Formula	Space group	Case	Functional	Remark	Result	experimental value
CaSe$_{6}$Sr$_{5}$	C2/m	-	r2SCAN+rVV10	without LO-TO splitting	highest phonon wavenumber at q = 0 (without LO–TO splitting) 190 cm-1	-
TiSb$_{2}$(110)/LiH(100) interface	-	-	r2SCAN+rVV10 with HSE06 band edges	this method failed a lab check: a barrier's change between two metals on one substrate	n-type Schottky barrier 2.95 eV; p-type Schottky barrier 1.01 eV	-
GeOsRe$_{3}$Tc$_{5}$	Pmn2$_{1}$	-	r2SCAN meta-GGA	-	K$_{0}$ 330 GPa	-
Mg$_{3}$Rh$_{4}$Ta	R-3m	-	PET-MAD-S 1.6 (machine-learned potential)	without LO-TO splitting	highest phonon wavenumber at q = 0 (without LO–TO splitting) 311 cm-1	-
C40 CrSi2	P6222	-	r2SCAN meta-GGA	-	E$_{hull}$ 21 meV/atom; atomisation energy per atom 4.52 eV/atom; density 5.17 g/cm3	density = 4910 kg/m³ (C40)
CF$_{2}$Gd$_{2}$	P-3m1	-	r2SCAN shifted to the HSE06 gap	-	theoretical absorption onset relative to the band gap 0.06 eV; direct optical absorption onset E$_{onset}$ at 10 μm⁻¹ 2.09 eV; α$_{dir}$(589 nm) 11 per μm; limiting efficiency of a 0.5-micrometre-thick solar cell based on the direct absorption spectrum 24.1 %	-
Ba$_{2}$KO$_{6}$Te	P2$_{1}$/c	-	r2SCAN meta-GGA	-	J$_{s}$ 0.069 T; spin polarization P at the Fermi energy -100 %	-
Sr2BiFeO6	I4/m	-	r2SCAN+U	-	density 6.73 g/cm3	-
Bi$_{2}$LaRh	P4/nmm	-	r2SCAN+rVV10	-	EFG V$_{zz}$ (La) -3.96 ×10²¹ V/m²; electric field gradient asymmetry η at the lanthanum nucleus 0.00; magnitude of the La quadrupole coupling constant 19.7 MHz; highest La NQR frequency 4.23 MHz; EFG V$_{zz}$ (Rh) -2.42 ×10²¹ V/m²; electric field gradient asymmetry η at the rhodium nucleus 0.00	-
L21 Co$_{2}$GeZn	-	-	r2SCAN meta-GGA	-	reflectivity for light of wavelength 450 nm 42 %; reflectivity for light of wavelength 550 nm 50 %; reflectivity for light of wavelength 633 nm 50 %; reflectivity for light of wavelength 650 nm 50 %	-
Ba$_{2}$MgS$_{3}$	Pnma	negative charge carriers (e⁻)	r2SCAN + SOC	-	thermopower S with 1e+18 carriers/cm³ at 300 K -405 μV K⁻¹; thermopower S with 1e+19 carriers/cm³ at 300 K -215 μV K⁻¹; thermopower S with 1e+20 carriers/cm³ at 300 K -68 μV K⁻¹	-
Nb$_{2}$S	P4/nmm	-	HSE06+D3(BJ)	-	lowest optical phonon frequency at Γ (imaginary shown as negative) 75.10 cm-1	-
B$_{2}$In$_{3}$Rh$_{6}$Sn$_{2}$	P-62m	neutral vacancy on the Rh sublattice, 26 atoms per supercell	HSE06 hybrid DFT	-	electronic density of states near the Fermi level (within about 0.4 eV) 0.290 states/eV per atom	-
CaMnO$_{7}$P$_{2}$	P-1	-	r2SCAN+U	-	volume scaling exponent of the magnetic moment 0.01; K 63.0 GPa	-
B$_{2}$Nb$_{3}$	P4/mbm	-	r2SCAN meta-GGA	-	mean Bader atomic volume of niobium 13.7 Å^3; mean Bader atomic volume of boron 11.1 Å^3	-
Ni2NbAl	P63/mmc	-	r2SCAN meta-GGA	-	avg. Im ε$_{inter}$ for λ from 800 to 2500 nm 22	-
F$_{3}$O$_{3}$Rb$_{3}$W	R3	using the K$_{3}$WO$_{3}$F$_{3}$ cell parameters	HSE06+BSE	-	lowest direct exciton binding energy 3.174 eV; excitation energy of the lowest-lying bright excitonic state 4.614 eV; refractive index at 589 nm including excitonic effects 1.719	-
Cs$_{2}$N$_{4}$O$_{14}$U	P2$_{1}$/c	-	the Bethe-Salpeter equation (on r2SCAN's bands)	-	E$_{b}$^BSE (lowest singlet exciton) 2.274 eV; singlet–triplet energy gap ΔE$_{ST}$ 678.1 meV; lowest bright exciton oscillator strength for optimally polarised light 0.5 per nm³; total oscillator strength f$_{tot}$ of the first bright exciton 0.15 per nm³; energy spacing from the lowest singlet exciton (S$_{1}$) to the first nondark one 163 meV; first bright exciton energy above S$_{1}$ 453 meV	-
C$_{14}$H$_{18}$HgI$_{2}$N$_{2}$	P-1	-	r2SCAN+rVV10	-	number of 2p electrons per nitrogen atom in filled states 3.4; N 2p-band center vs. VBM (occupied states) -3.93 eV; number of 1s electrons per hydrogen atom in filled states 0.7; H 1s-band center vs. VBM (occupied states) -4.96 eV; number of 5d electrons per mercury atom in filled states 9.9; Hg 5d-band center vs. VBM (occupied states) -5.51 eV	-
CaCuSr$_{2}$	P4mm	-	SevenNet-0 (machine-learned potential)	-	Hill shear modulus 8.55 GPa; aggregate Young's modulus Y (VRH) 22.58 GPa; single-crystal elastic constant C11 38.27 GPa; single-crystal elastic constant C12 8.60 GPa; single-crystal elastic constant C13 14.21 GPa; single-crystal elastic constant C33 38.63 GPa	-
CuV5O12	C2	-	r2SCAN+U	-	elastic stiffness constant C$_{46}$ -3.9 GPa	-
ScRuIrSn	F-43m	119Sn Mössbauer spectrum	r2SCAN meta-GGA	-	δ$_{IS}$ (Sn, rel. to CaSnO$_{3}$ or SnO$_{2}$) 1.17 mm/s; quadrupole splitting (QS) at the Sn site 0.00 mm/s	-
Pu2NaBr6	R3	-	r2SCAN+rVV10	-	net magnetization 1.22 Bohr magnetons per atom	-
PtSbSe	P2$_{1}$3	-	r2SCAN meta-GGA	-	bulk resistivity at room temperature 49.0 μΩ·cm	-
HfTi2Nb6Mo	R-3m	-	r2SCAN meta-GGA	-	density 8.64 g/cm3; energy relative to the most stable decomposition products 86 meV/atom; atomisation energy per atom 5.93 eV/atom; electronic density of states at the Fermi level N(E$_{F}$) 1.47 per eV per atom	-
1T-ZrTe2	P-3m1	-	HSE06 hybrid DFT	-	theoretical E$_{g}$ 0.00 eV	-
double perovskite Ba$_{2}$INaO$_{6}$	-	-	r2SCAN meta-GGA	-	valence-band separation E$_{v1}$ − E$_{v2}$ 0.00 eV	-
MnNi$_{3}$	C2/m	-	r2SCAN meta-GGA	-	mean atomic volume 11.3 Å3/atom	MnNi3 (Pm-3m): volume = 11.60 Å³/atom (diffraction)
AlO$_{4}$Ru	P2$_{1}$/c	-	HSE06 hybrid DFT	-	formation energy from the elements -1.81 eV/atom	-
Zr3La on amorphous SiO2	-	-	r2SCAN with HSE06 band edges	a learned potential made the glass; doubtful	p-type Schottky barrier 5.939 eV	-
AgMg$_{2}$Pd$_{8}$	C2/m	-	r2SCAN meta-GGA	-	nearest-neighbour Mg–Pd distance 2.69 Å; nearest-neighbour Pd–Ag distance 2.76 Å	-
Ag$_{2}$HgSe$_{3}$SnTe	Cm	-	r2SCAN + SOC	The undoped crystal's own electrons and holes change the coefficient by 10 μV/K or more up to 10¹⁹ per cm³ at 300 K, up to 10²⁰ at 600 K and up to 10²⁰ at 900 K, and the second set's often at heavier doping and lower temperature too. Those values, of which some even have their sign reversed, hang on the gap, and on giving electrons and holes the same relaxation time. r2SCAN can close a real gap. HSE06 gives these bands a gap of 0.23 eV	intrinsic Seebeck coefficient at 300 K with DOS scattering -107 μV K⁻¹; intrinsic Seebeck coefficient at 600 K with DOS scattering -72 μV K⁻¹; intrinsic Seebeck coefficient at 900 K with DOS scattering -52 μV K⁻¹	-